Calculations on Al2AsBi3GaIn in Pm (under an applied pressure of 3 GPa) with HSE06 yield an average volume per atom of 29.3 Å3/atom.
With r²SCAN, we obtain for K3La3O8Pu in R-3m an effective DOS N_v (T = 300 K) of 3.2e+20 cm⁻³, a splitting between the top valence band and the next same-spin band of 0.01 eV and an absolute VBM↑–VBM↓ separation of 1.88 eV.
With HSE06+SOC, we obtain for n-type carriers in cesium magnesium iodide in P63/mmc a maximum PF/τ at 300 K of 5.3 ×10¹⁰ W/(m K² s), a maximum PF/τ at 600 K of 15 ×10¹⁰ W/(m K² s) and a maximum PF/τ at 900 K of 25 ×10¹⁰ W/(m K² s).
Calculations on silver zinc tin sulfide in I-42m ((110) biaxial strain, ε = -1%) with PET-OMAD-S (machine-learned potential) yield an average volume per atom of 22.0 Å3/atom.
With r²SCAN, we obtain for CrPuO3 in Pnma a theoretical electronic band gap of 0.64 eV.
In experiments on CO2 (Pa-3) at ambient pressure, the bulk modulus is 8 GPa (from measured speeds of sound). With LDA, we obtain for CO2 in P42/mnm (at 4 GPa) a B_0 of 39 GPa.
With r²SCAN, we obtain for Cd5PbS3Se3 in P3m1 (constrained to the Cd5HgS3Se3 lattice) a mean nearest-neighbour distance of 2.561 Å and an avg. NN distance at the Pb site (4 neighbors) of 2.813 Å.
Calculations on As2Bi2Sc5 in Cmce with r²SCAN yield a minimum Sc–As interatomic distance of 2.74 Å and a minimum Sc–Bi interatomic distance of 2.93 Å.
With r2SCAN+rVV10 shifted to the HSE06 gap, we obtain for FrPrTe2 in R-3m (remark: 4f levels left out) a theoretical absorption onset relative to the band gap of 0.69 eV, an energy at which direct absorption first reaches 10 per micrometre of 2.67 eV, a direct-transition absorption coefficient α(589 nm) of 0.00 per μm and a photovoltaic efficiency limit of a 0.5 μm film from direct optical transitions of 7.5 %.
Calculations on electrons in CuSnSeF in P4/nmm with HSE06+SOC yield a Seebeck coefficient (1e+18 cm⁻³ doping, 300 K) of -475 uV/K, a Seebeck coefficient (1e+19 cm⁻³ doping, 300 K) of -280 uV/K, a Seebeck coefficient (1e+20 cm⁻³ doping, 300 K) of -116 uV/K and a Seebeck coefficient (1e+21 cm⁻³ doping, 300 K) of -41 uV/K.
With r²SCAN, we obtain for ScPd2Zn9 in R-3m a spectral extent of optical hyperbolicity of 0.00 eV and an average interband ε₂ between 800 and 2500 nm of 54.
Calculations on Au3Sc2Zn in P-3m1 with r²SCAN yield an absorptive part of the interband relative permittivity at 0.5 eV of 170, an absorptive part of the interband relative permittivity at 0.75 eV of 56, an absorptive part of the interband relative permittivity at 1 eV of 28, an absorptive part of the interband relative permittivity at 1.25 eV of 17, an absorptive part of the interband relative permittivity at 1.5 eV of 12 and an absorptive part of the interband relative permittivity at 2 eV of 8.6.
With r²SCAN, we obtain for In3GaO6 in R-3 (at 300 K) a 50% thermal conductivity accumulation frequency of 59 1/cm and a 90% thermal conductivity accumulation frequency of 129 1/cm.
Calculations on HfRh2 in Pnma with r²SCAN yield an ε′(633 nm) of 2.6 and an imaginary permittivity ε″ at 633 nm of 23.
Calculations on Zr on Sc's site in CuScHfS4 in Imma with HSE06 (remark: further charges may be stable) yield a (+/0) donor level above the valence band of 0.90 eV and a (+/0) donor level below the conduction band of 0.00 eV.
Calculations on Pm-3m FeNi3(111) on R-3m Sb2Te3(0001) with r2SCAN+rVV10 (remark: this method failed a lab check: work of separation) yield a W_sep of 1.47 J m⁻².
With r²SCAN, we obtain for CuS4ScSn in Imma (300 K) a κ_L ∥ a (within one 100 nm grain) of 2.6 W/(m·K), a κ_L along b in a single 100 nm grain of 2.5 W/(m·K) and a lattice thermal conductivity κ_L of an individual 100 nm crystallite along the c axis of 2.1 W/(m·K).
Calculations on monolayer MoTe2 on Hf(0001) with r2SCAN+rVV10 yield an unrelaxed interfacial cleavage energy of 1.541 J m⁻², an interlayer distance of 2.671 Å, a WF of the contact of 4.554 eV and a vacuum level shift on adding the 2D layer of -0.279 eV.
Calculations on GeInRh in P-62m with r²SCAN yield a Ge 4s electron count per atom (filled states) of 1.4, a mean energy of the filled germanium 4s states measured from the Fermi level of -8.59 eV, a Ge 4p electron count per atom (filled states) of 2.6 and a mean energy of the filled germanium 4p states measured from the Fermi level of -3.92 eV.
Calculations on amorphous SiO2 with a Mn3In overlayer with r2SCAN with HSE06 band edges (remark: a learned potential made the glass; doubtful) yield a hole barrier height of 4.95 eV.
With HSE06+D3(BJ), we obtain for C6F4I2 in P21/c a theoretical electronic band gap of 4.03 eV.
Calculations on CdN2Si in I-42d (under an applied pressure of 4 GPa) with r²SCAN yield a ΔV/V of -1.970 %.
With PBEsol, we obtain for Bi3SbO2S4 in Cm (at 4.5 GPa) an average volume per atom of 19.9 Å3/atom.
With HISS, we obtain for a (11-20)-oriented surface of Al3AsGaP3 in P3m1 (7.8 Å thick) a theoretical direct band gap of 2.842 eV.